compound & symmetry & system & measured & method & remark & result \\
\hline
MnHfO$_4$ & P2/c, no. 13 & - & - & a Pourbaix diagram (r²SCAN+rVV10, with tabulated energies of ions and oxides) & - & maximum fraction of atoms other than O and H dissolved or released as gas at pH 0 between 1.23 and 1.8 V 100 %; volume of oxygen-bearing solid products relative to the original volume at the maximum Pourbaix decomposition energy (pH 0, 1.23 to 1.8 V) 0.0; maximum Pourbaix decomposition energy at pH 0 from 1.23 to 1.8 V 0.17 eV atom⁻¹ \\
C15 LaRh$_2$ & - & - & - & DFT-PBE & - & D(E) averaged from about 0.2 eV below to about 0.2 eV above E$_F$ 0.532 states/eV per atom \\
FeOCl & Pca2$_1$, no. 29 & - & FeOCl (Pmmn): band gap 1.9 eV & DFT-HSE06 & - & calculated band gap 3.41 eV \\
NiCu2Al & F-43m & - & - & MACE-MPA-0 (machine-learned potential) & - & bulk elastic modulus 144 GPa \\
2H-SnS2 & P-3m1 & - & smallest direct gap 2.88 eV (CdI2 type (C6), direct transition, optical absorption) & HSE06@PBE & - & calculated E$_g$^dir 2.574 eV \\
SrHg2O2 & C2/m & - & - & G0W0 with spin-orbit coupling & - & calculated band gap 2.82 eV \\
Ca$_2$PdSiC$_6$ & P$\bar{6}$m2, no. 187 & species: O2 & - & DFT-r2SCAN & - & −ΔE$_{rxn}$ for O$_2$ uptake 10.93 eV per molecule; first-step gravimetric O$_2$ capacity 6.5 % \\
CsBrF$_6$ & R$\bar{3}$, no. 148 & - & - & DFT-PBEsol & doubtful & electron band mass 3.07 m_0 \\
Cs$_2$NaCoCl$_6$ & Fm$\bar{3}$m, no. 225 & - & - & r²SCAN+rVV10 & - & E$_{form}$ -1.78 eV atom⁻¹ \\
La$_3$Mn$_2$As$_2$F$_7$ & Amm2, no. 38 & - & - & r²SCAN+U & - & mass density 5.51 g/cm^3; decomposition energy ΔE$_d$ (compound minus competing phases) 41 meV per atom \\
BaZnGeO$_4$ & P6$_3$, no. 173 & - & - & r²SCAN+rVV10 & - & mass density 5.19 g/cm^3; decomposition energy ΔE$_d$ (compound minus competing phases) 18 meV per atom; cohesive energy 5.06 eV atom⁻¹ \\
Mn$_2$MoBr$_7$ & P2/c, no. 13 & - & - & r²SCAN+U+rVV10 & - & magnetic moment per atom 0.00 μB per atom \\
HfTiNi & Ima2, no. 46 & - & - & phonons alone in PBEsol, at 300 K & - & electron MFP at 300 K 2.3 nm \\
LaScO$_3$ & R3c, no. 161 & - & - & an independent-particle absorption spectrum (r²SCAN, shifted to HSE06's gap) & - & absorption onset (α = 1 μm⁻¹) 6.05 eV; ε$_∞$ (IPA) 4.23; difference in optical absorption threshold between polarizations 0.16 eV; α(589 nm) 0.00 per μm; optical birefringence at 589 nm 0.079; calculated absorption onset relative to the band gap 0.18 eV \\
Be & P6$_3$/mmc, no. 194 & - & - & DFT-PBE & - & D(E) averaged from about 0.2 eV below to about 0.2 eV above E$_F$ 0.060 states/eV per atom; isotropically averaged Drude plasma energy 5.686 eV; Drude ħω_p (ab-plane component) 6.079 eV; ω$_p$ ∥ c 4.806 eV; direction-averaged ρλ 19.21 10⁻¹⁶ Ω m²; in-plane ρ$_0$ × λ (⊥ c) 17.25 10⁻¹⁶ Ω m² \\
Cd$_2$SnSe$_4$ & I$\bar{4}$, no. 82 & - & - & r²SCAN+rVV10, averaged at 300 K & - & mean hole effective mass m$_h$* 0.68 m_0 \\